When anti-bixbyite trimagnesium dinitride is calculated with r²SCAN, the average linear thermal expansion coefficient at 100 K is 2.0 10⁻⁶/K, the average linear thermal expansion coefficient at 200 K is 6.3 10⁻⁶/K, the average linear thermal expansion coefficient at 300 K is 8.7 10⁻⁶/K, the average linear thermal expansion coefficient at 400 K is 9.9 10⁻⁶/K, the average linear thermal expansion coefficient at 500 K is 10.6 10⁻⁶/K and the average linear thermal expansion coefficient at 700 K is 11.2 10⁻⁶/K. In experiments on Mg3N2 (Ia-3), the linear thermal expansion coefficient is 11.4 10⁻⁶/K (film, 100 nm, 300 to 900 K, X-ray diffraction). We ran r²SCAN on ordered Sc1.5In0.5N [P63/mmc, hexagonal] and found that its average linear thermal expansion coefficient at 100 K is 3.8 10⁻⁶/K, its average linear thermal expansion coefficient at 200 K is 7.0 10⁻⁶/K, its average linear thermal expansion coefficient at 300 K is 8.4 10⁻⁶/K, its average linear thermal expansion coefficient at 400 K is 9.1 10⁻⁶/K, its average linear thermal expansion coefficient at 500 K is 9.4 10⁻⁶/K and its average linear thermal expansion coefficient at 700 K is 9.7 10⁻⁶/K. When chalcopyrite silver thioaluminate is calculated with r²SCAN, the average linear thermal expansion coefficient at 100 K is 2.6 10⁻⁶/K, the average linear thermal expansion coefficient at 200 K is 5.5 10⁻⁶/K, the average linear thermal expansion coefficient at 300 K is 6.7 10⁻⁶/K, the average linear thermal expansion coefficient at 400 K is 7.2 10⁻⁶/K, the average linear thermal expansion coefficient at 500 K is 7.5 10⁻⁶/K and the average linear thermal expansion coefficient at 700 K is 7.8 10⁻⁶/K. When FeSi-type cobalt monosilicide is calculated with r²SCAN, the average linear thermal expansion coefficient at 1000 K is 10.3 10⁻⁶/K and the average linear thermal expansion coefficient at 1300 K is 10.4 10⁻⁶/K. We ran r2SCAN+rVV10 on In2Ba4Te2S5 [P4/mbm, tetragonal] and found that its average linear thermal expansion coefficient at 100 K is 12.7 10⁻⁶/K, its average linear thermal expansion coefficient at 200 K is 15.2 10⁻⁶/K, its average linear thermal expansion coefficient at 300 K is 15.9 10⁻⁶/K, its average linear thermal expansion coefficient at 400 K is 16.1 10⁻⁶/K, its average linear thermal expansion coefficient at 500 K is 16.3 10⁻⁶/K and its average linear thermal expansion coefficient at 700 K is 16.4 10⁻⁶/K. When Sn7Ru3 [Im-3m, cubic] is calculated with r²SCAN, the average linear thermal expansion coefficient at 1000 K is 10.5 10⁻⁶/K and the average linear thermal expansion coefficient at 1300 K is 10.5 10⁻⁶/K. We ran r2SCAN+rVV10 on zinc tin antimonide [I-42d, tetragonal] and found that its average linear thermal expansion coefficient at 100 K is 4.0 10⁻⁶/K, its average linear thermal expansion coefficient at 200 K is 6.2 10⁻⁶/K, its average linear thermal expansion coefficient at 300 K is 6.8 10⁻⁶/K, its average linear thermal expansion coefficient at 400 K is 7.0 10⁻⁶/K, its average linear thermal expansion coefficient at 500 K is 7.1 10⁻⁶/K and its average linear thermal expansion coefficient at 700 K is 7.2 10⁻⁶/K. We ran r²SCAN on InCu2La [Fm-3m, cubic] and found that its average linear thermal expansion coefficient at 100 K is 19.8 10⁻⁶/K, its average linear thermal expansion coefficient at 200 K is 22.0 10⁻⁶/K, its average linear thermal expansion coefficient at 300 K is 22.0 10⁻⁶/K, its average linear thermal expansion coefficient at 400 K is 23.0 10⁻⁶/K, its average linear thermal expansion coefficient at 500 K is 23.0 10⁻⁶/K and its average linear thermal expansion coefficient at 700 K is 23.0 10⁻⁶/K.